Reported measurements

According to lab measurements, Er5Zr3Ni16As12 (P-62m, Z = 1, 293 K, diffraction) has a volume of the unit cell of 529.5 Å³.